Simulation summary

| Formula | Symmetry | Case | Method | Result | lab value |
|---|---|---|---|---|---|
| Co2YSi2 | I4/mmm | - | DFT (PBEsol) | lowest zone-centre optic mode frequency (negative when imaginary) 176.9 cm-1; α_V/3 (300 K) 8.180 ppm/°C; Grüneisen parameter at 300 K 1.522; constant-pressure heat capacity at 300 K 110.90 J/(mol K); entropy at 298.15 K 118.10 J/(mol K) | - |
| NiLuSi3 | Cmmm | element: Ni | r²SCAN, harmonic, at constant volume | constant-volume heat capacity at 298 K (r2SCAN, harmonic approximation) 108.5 J/(mol K) | - |
| L12 AuPd3 | - | - | DFT (PBEsol) | α_V/3 (300 K) 10.63 ppm/°C; Grüneisen parameter at 300 K 2.328; constant-pressure heat capacity at 300 K 101.52 J/(mol K); entropy at 298.15 K 150.52 J/(mol K) | - |
| PtPdI4 | R-3 | - | r²SCAN+rVV10, harmonic | ω_upper/ω_lower of the lowest phonon gap (r2SCAN, 1 if none) 1.07; zero-point energy (r2SCAN) 19.5 meV/atom; DFT (r2SCAN) vibrational entropy at T = 298 K 278.4 J/(mol K) | - |
| ordered MgSe0.5S0.5 | P4/mmm | - | DFT (PBEsol) | α_V/3 (300 K) 16.92 ppm/°C; Grüneisen parameter at 300 K 1.780; constant-pressure heat capacity at 300 K 47.46 J/(mol K); entropy at 298.15 K 59.12 J/(mol K) | - |
| Cs2NaRhF6 | Fm-3m | - | a learned potential, harmonic, on a structure that the potential relaxed and DFT didn't | upper edge divided by lower edge of the lowest-frequency gap in the phonon spectrum computed with a machine-learning force field (1 without a gap) 1.14; ZPE (MLIP) 43.5 meV/atom; vibrational entropy at 298 K from a machine-learning potential 292 J/(mol K) | - |
| beta-BiKS2 | - | - | PET-OMAD-S (machine-learned potential) | entropy at 298.15 K 153.00 J/(mol K) | - |
| ordered LaIn0.25Al0.75 | Amm2 | - | PET-MAD, harmonic (on a structure that the potential relaxed and DFT didn't) | upper edge divided by lower edge of the lowest-frequency gap in the phonon spectrum computed with a machine-learning force field (1 without a gap) 1.06; ZPE (MLIP) 24.3 meV/atom; vibrational entropy at 298 K from a machine-learning potential 80.2 J/(mol K); MLIP harmonic C_V(298 K) 48.0 J/(mol K) | - |
| BaCsAs | F-43m | - | PBEsol, harmonic | PBEsol first phonon gap edge ratio (upper/lower, 1 if gapless) 1.2; E_ZPE from PBEsol phonons 13.7 meV/atom; vibrational entropy at 298 K (PBEsol) 161.1 J/(mol K) | - |
| Re3Mo3Nb | P-6m2 | - | PBEsol, harmonic, at constant volume | harmonic lattice specific heat at 298 K computed with the PBEsol functional 165.9 J/(mol K) | - |
| Hg2CsI5 | R3 | element: Cs | a learned potential, harmonic, at constant volume, on a structure that the potential relaxed and DFT didn't | MLIP harmonic C_V(298 K) 196.8 J/(mol K) | - |
| zinc-blende BP | F-43m | at 20 GPa | DFT (PBE) | α_V/3 (300 K) 1.667 ppm/°C; Grüneisen parameter at 300 K 0.551; constant-pressure heat capacity at 300 K 27.12 J/(mol K); entropy at 298.15 K 18.196 J/(mol K) | BP (F-43m) at ambient pressure: heat capacity = 31.34 J/(mol K) (300 K, handbook value); BP (zincblende, F-43m) at ambient pressure: linear thermal expansion coefficient = 3.65 10⁻⁶/K, standard entropy = 26.8 J/(mol K) (298.15 K) |
| Al2Ti | Cmcm | - | DFT (PBEsol) | lowest zone-centre optic mode frequency (negative when imaginary) 173.1 cm-1; α_V/3 (300 K) 10.74 ppm/°C; Grüneisen parameter at 300 K 1.484; constant-pressure heat capacity at 300 K 68.91 J/(mol K); entropy at 298.15 K 72.84 J/(mol K) | - |
| rutile RuO2 | - | - | DFT (PBEsol) | lowest zone-centre optic mode frequency (negative when imaginary) 179.8 cm-1; α_V/3 (300 K) 3.153 ppm/°C; Grüneisen parameter at 300 K 0.893; constant-pressure heat capacity at 300 K 55.23 J/(mol K); entropy at 298.15 K 47.97 J/(mol K) | linear thermal expansion coefficient = 3.6 10⁻⁶/K (polycrystal, 293 K), heat capacity = 56.5 J/(mol K) (298 K) |
| Al2NP | R-3m | - | DFT (PBEsol) | entropy at 298.15 K 81.20 J/(mol K) | - |
| Li5O4H3 | Ama2 | - | r²SCAN, harmonic, at constant volume | constant-volume heat capacity at 298 K (r2SCAN, harmonic approximation) 185 J/(mol K) | - |